Simulation summary

1. Ni$_{2}$CuAl$_{3}$ intermetallic in P-3m1: MACE-MPA-0 (machine-learned potential) lowest zone-center optical phonon frequency (negative if imaginary) 109.5 cm-1
2. rhombohedral Lu$_{6}$UO$_{12}$: DFT-r2SCAN uranium 5f occupation number per atom 2.4, occupied U 5f band center relative to the valence band maximum -2.24 eV, oxygen 2p occupation number per atom 4.8, occupied O 2p band center relative to the valence band maximum -2.22 eV
3. potassium tantalum selenide (KTaSe$_{3}$) in P6$_{3}$mc: r2SCAN+rVV10 potassium 3p occupation number per atom 6.0, potassium 3p band centre (filled states only, Fermi level at zero) -14.08 eV, tantalum 5d occupation number per atom 3.7, selenium 4p occupation number per atom 4.6, selenium 4p band centre (filled states only, Fermi level at zero) -2.68 eV
4. HoCo₃Cu₂ in No. 191: DFT-PBEsol current-weighted MFP at 300 K 5.2 nm, magnitude of the current spin polarization 0.0 %
5. scandium indium yttrium nitride (ScIn$_{2}$YN$_{4}$) in C2/m: PET-OMat-S (machine-learned potential) ΔE$_{f}$ -0.79 eV per atom
6. strontium zinc bismuth phosphide (Sr$_{2}$ZnBiP) in P2$_{1}$/m, lanthanum incorporated on the strontium sublattice, Wyck. 2e, frac. coords 0.23 0.25 0.97, defect's lowest-energy growth limit: r2SCAN+rVV10 with HSE06 band edges E$_{form}$ at the VBM (q = +1) 0.23 eV, E$_{form}$ at the VBM (q = 0) 0.88 eV
7. C$_{10}$H$_{4}$Cl$_{2}$N$_{2}$S in P-1: r2SCAN+rVV10 shifted to the HSE06 gap RI at 589 nm (along a) 1.64, n (λ = 589 nm, E at 13° to c) 2.28, refractive index at 589 nm nearly normal to the ac plane 3.72
8. TlDySe2 in R-3m, Zr on Dy's site: r2SCAN+rVV10 with HSE06 band edges N$_{unpaired}$ (excluding 4f, q = +1) 0.00, N$_{unpaired}$ (excluding 4f, q = 0) 1, N$_{unpaired}$ (excluding 4f, q = -1) 2
9. SrYMg$_{6}$ intermetallic in Amm2: DFT-r2SCAN shear modulus of elasticity 11.8 GPa, Young's modulus 31.8 GPa, Poisson's ratio 0.35, mass density 2.46 g/cc, hydrostatic bulk modulus 34.0 GPa, elastic anisotropy index Aᵁ 5.3
10. Mg$_{3}$Ru$_{2}$ intermetallic in P4$_{1}$32: DFT-r2SCAN elastic stiffness C11 170 GPa, elastic stiffness C12 89.3 GPa, elastic stiffness C44 67.8 GPa
11. alpha-MnSO$_{4}$: vdW-DF-cx ΔE$_{f}$ -1.47 eV per atom [experimental value: formation enthalpy -1.8362 eV/atom (298 K)]
12. YbHgSn in P63mc: r2SCAN + SOC (remark: The undoped crystal's own electrons and holes change the coefficient by 10 μV/K or more up to 10²¹ per cm³ at 300 K, up to 10²¹ at 600 K and up to 10²¹ at 900 K, and the second set's often at heavier doping and lower temperature too. Those values, of which some even have their sign reversed, hang on the overlap, and on giving electrons and holes the same relaxation time. r2SCAN can close a real gap) intrinsic Seebeck coefficient at 300 K with DOS scattering -72 μV/K, intrinsic Seebeck coefficient at 600 K with DOS scattering -83 μV/K, intrinsic Seebeck coefficient at 900 K with DOS scattering -73 μV/K
13. ZrPtIn$_{5}$ intermetallic in P4/mmm: DFT (LDA) DOS near E$_{F}$ (about ±0.2 eV) 0.439 states/eV per atom
14. NiCuAl intermetallic in Cmcm: DFT-r2SCAN density of states at the Fermi level 0.26 per eV per atom
15. Pd$_{8}$SbTe$_{2}$ in C2/m: DFT-r2SCAN DOS near E$_{F}$ (about ±0.4 eV) 0.445 states/eV per atom
16. NaAl(AsO4)F in C2/c: DFT-r2SCAN average volume per atom 11.1 Å3/atom [experimental value: volume 10.93 Å³/atom (diffraction)]